crystal & space group & case & functional & remark & result & experiment \\
\hline
Sc$_{2}$ZrIr$_{9}$ & P4/mmm, no. 123 & - & r2SCAN & - & unscreened Drude ħω_p 5.86 eV; minimum principal-axis bare plasma energy ħω_p,min 5.55 eV; lowest-energy plasmon 13.04 eV; plasmonic quality factor −ε$_{1}$/ε$_{2}$ at 633 nm 0.23; solar absorptivity of the opaque material 34 %; luminous transmittance T$_{lum}$ for a 10 nm thin film 19 % & - \\
Tl$_{3}$InBr$_{4}$ & I4/mmm, no. 139 & - & r2SCAN+rVV10 & - & Tl 6s orbital occupancy per atom 2.0; centroid of the occupied Tl 6s PDOS (E$_{VBM}$ = 0) -4.63 eV; Tl 6p orbital occupancy per atom 0.8; In 5s orbital occupancy per atom 1.9; centroid of the occupied In 5s PDOS (E$_{VBM}$ = 0) -2.97 eV; In 5p orbital occupancy per atom 0.8 & - \\
AgCuGa$_{2}$Se$_{4}$ & I-4, no. 82 & vacancy on the Ga sublattice (V$_{Ga}$), Wyckoff position 2d (0, 0.5, 0.75), growth conditions most favorable for the defect & r2SCAN with HSE06 band edges & further charges may be stable & formation energy with the Fermi level at midgap 1.37 eV & - \\
SrMgCoH$_{6}$ & P4/nmm, no. 129 & - & r2SCAN, from the optical spectrum & - & plasma frequency of the conduction electrons 1.97 eV & - \\
Sr$_{2}$ScHfO$_{6}$ & C2/m, no. 12 & - & r2SCAN & - & μ_0M_s 0.085 T; spin polarization at E$_{F}$ -100 % & - \\
MgFe2B4 & Immm & - & r2SCAN & - & cell volume per atom 8 Å³ per atom & - \\
potassium tetracyanocuprate(I) & R3c, no. 161 & - & r2SCAN & signs depend on the cell's orientation & r33 (ionic) 0.86 pm/V; r13 (ionic) -0.71 pm/V; r22 (ionic) 1.00 pm/V; r51 (ionic) 0.58 pm/V & - \\
cubic InP(110) with a tetragonal AlInAs$_{2}$(100) [zincblende (110)] overlayer & - & - & r2SCAN+rVV10 with HSE06 band edges & - & VBO (film − the substrate) 0.256 eV; CBO (film − the substrate) 0.272 eV & - \\
1L MoSSe (S side down) contacted by Ta(110) & - & - & r2SCAN+rVV10 with HSE06 band edges & this method failed a lab check: a barrier's change between two contacts, against spectra & E$_{c}$ − E$_{F}$ at the interface 0.73 eV; E$_{F}$ − E$_{v}$ at the interface 1.217 eV & - \\
marcasite-type NiSb$_{2}$(110)/cubic ZnAl$_{2}$O$_{4}$(110) stack & - & - & r2SCAN+rVV10 with HSE06 band edges & this method failed a lab check: a barrier's change between two metals on one substrate & E$_{c}$ − E$_{F}$ at the interface 2.40 eV; E$_{F}$ − E$_{v}$ at the interface 3.64 eV & - \\
BaIrRhO6 & P-31m & - & HSE06 & doubtful: a missing or small moment may come from starting with too little spin, or none & net magnetic moment μ 0.0 μB/atom & - \\
MgHgS$_{2}$ & Cm, no. 8 & - & r2SCAN & - & band gap pressure coefficient 44.2 meV/GPa; calculated V(dE_g/dV) -2.58 eV; calculated logarithmic volume derivative of the minimum direct bandgap -2.58 eV; hydrostatic bulk modulus 58.5 GPa & - \\
ScPuS3 & Pnma & - & r2SCAN & - & electron DOS mass m$_{de}$ 9.1 mₑ; effective DOS N$_{c}$ (T = 300 K) 6.9e+20 cm⁻³; separation between the lowest conduction band and the next one of the same spin 0.00 eV; opposite-spin CB edge relative to the overall CB minimum 0.77 eV; m$_{h}$* 8.5 mₑ; m$_{h}$* (DOS) 4.3 mₑ & - \\
Mn2Ga2Sn3Si2 & I4/mmm & double counting: fixed, bands: pbesol, kelvin: 600 & PBEsol+DMFT at 600 K with a fixed double counting & - & magnetic-ion PDOS normalized to the total DOS at the poorer DMFT gap edge (0 when the gap is absent or determined by a wide band) 0.00 % & - \\
LaNiGe & I4$_{1}$md, no. 109 & - & PET-OMat-S (machine-learned potential) & - & lowest optical phonon frequency at Γ (imaginary shown as negative) 60.00 cm⁻¹ & - \\
V$_{2}$SiC & P6$_{3}$/mmc, no. 194 & - & r2SCAN & metallic, and in good metals electrons carry most of the heat & electronic heat conductivity λ$_{e}$ at 300 K by the Wiedemann–Franz–Lorenz law 33 W/m-K; bulk-to-shear modulus ratio 1.67; longitudinal acoustic velocity 8.67 km/s; transverse acoustic velocity 5.01 km/s; average sound velocity 5.56 km/s; Debye temperature 740 K; theoretical minimum κ$_{L}$ 2.1 W/m-K & - \\
MgScBi & P4/nmm, no. 129 & - & PBEsol & - & ΔE$_{f}$ -0.4 eV per atom & - \\
layered perovskite distrontium ruthenate & - & - & PBE+D3 & - & isotropic shear modulus 64.9 GPa; aggregate Young's modulus 169 GPa; isotropic transverse contraction ratio 0.304; elastic stiffness constant C$_{11}$ 243 GPa; elastic stiffness constant C$_{12}$ 140 GPa; elastic stiffness constant C$_{13}$ 72.1 GPa & shear modulus 66.79 GPa (single crystal, 295 K), C11 232 GPa (single crystal, 300 K, resonant ultrasound spectroscopy), C12 128 GPa (single crystal, 4 K, pulse-echo ultrasound), C13 85 GPa (tetragonal layered perovskite, single crystal, 4 K, resonant ultrasound spectroscopy) \\
Y$_{x}$Bi$_{1-x}$InO$_{3}$ (x = 0.5)/Ca$_{x}$Pb$_{1-x}$ZrO$_{3}$ (x = 0.5) heterostructure, (001) orientation, at the in-plane lattice constant of Ca$_{0.5}$Pb$_{0.5}$ZrO$_{3}$ & - & - & a dielectric-dependent hybrid + spin-orbit coupling & - & VBO (first layer − the second layer) -0.219 eV; calculated energy gap of the first layer 4.181 eV; calculated energy gap of the second layer 4.344 eV & - \\
Li$_{4}$PbSnO$_{6}$ & C2, no. 5 & - & r2SCAN & - & effective electron mass in the b direction 0.47 mₑ; electron effective mass at 2° from the normal to the bc plane 0.48 mₑ; m$_{e}$* at 2° from c 0.57 mₑ & - \\
CaMgGeO$_{4}$ olivine & - & - & HSE06 & - & calculated lowest direct bandgap 5.59 eV; calculated band-gap energy (incl. SOC) 5.58 eV; density ρ 3.71 g/cm^3; formation energy with respect to competing phases -6 meV per atom & - \\
C$_{11}$H$_{16}$Cu$_{3}$N$_{6}$OS$_{3}$ & P-1, no. 2 & - & r2SCAN+rVV10 & - & net magnetic moment μ 0.0 μB/atom & - \\
V$_{2}$MoCo & P4/mmm, no. 123 & - & r2SCAN & - & closest V–Co contact distance 2.58 Å; closest V–Mo contact distance 2.58 Å & - \\
Zn$_{2}$Al$_{3}$CrO$_{8}$ & R-3m, no. 166 & T/K = 600 & r2SCAN+U & - & median mean free path (MFP) of heat-conducting phonons 48 nm; median heat-carrier speed 4.4 km/s; median lifetime of the phonons responsible for heat conduction 9.4 ps & - \\
Cs$_{3}$Pb$_{2}$(CO$_{3}$)$_{3}$I & C2/m, no. 12 & - & r2SCAN & - & average volume of cesium atoms by Bader partitioning 37.4 Å3; average volume of lead atoms by Bader partitioning 27.1 Å3; average volume of carbon atoms by Bader partitioning 3.5 Å3; average volume of oxygen atoms by Bader partitioning 16.5 Å3; average volume of iodine atoms by Bader partitioning 57.5 Å3 & - \\
GeF$_{3}$ & Fm-3m, no. 225 & (210) slab, terminated by F over F and Ge$_{2}$F$_{2}$ & r2SCAN & - & specific surface energy 0.1 J/m² & - \\
La$_{3}$Mg$_{7}$Ga$_{4}$ & C2/m, no. 12 & - & r2SCAN & - & mean Bader charge on lanthanum atoms 1.24 e; mean Bader charge on magnesium atoms 1.07 e; mean Bader charge on gallium atoms -2.80 e & - \\
SrCdBiF & P4/nmm, no. 129 & uniaxial strain ∥ [110]: +1% & HSE06 & - & calculated smallest valence-to-conduction band gap at the same k-point 0.903 eV; strain energy E$_{s}$ 0.323 meV per atom; applied uniaxial stress (σ > 0 for tension) 0.413 GPa & - \\
ScAuGa$_{2}$ & P4/mmm, no. 123 & - & r2SCAN & - & ε$_{2}$^inter(3 eV) 13; ε$_{2}$^inter(5 eV) 8.4 & - \\
CaPd$_{2}$ & P6$_{3}$/mmc, no. 194 & - & r2SCAN & - & average volume of calcium atoms by Bader partitioning 13.6 Å3; average volume of palladium atoms by Bader partitioning 21.4 Å3 & - \\
TiRh5Zn2 & I4/mmm & - & r2SCAN & - & g(E$_{F}$) 0.47 per eV per atom & - \\
CsInH & R-3m & - & r2SCAN+rVV10 & - & solar absorptivity of the opaque material 65 %; luminous transmittance T$_{lum}$ for a 10 nm thin film 45 %; hyperbolic window width 0.00 eV; mean imaginary part of the interband dielectric function from 800 to 2500 nm 9.2 & - \\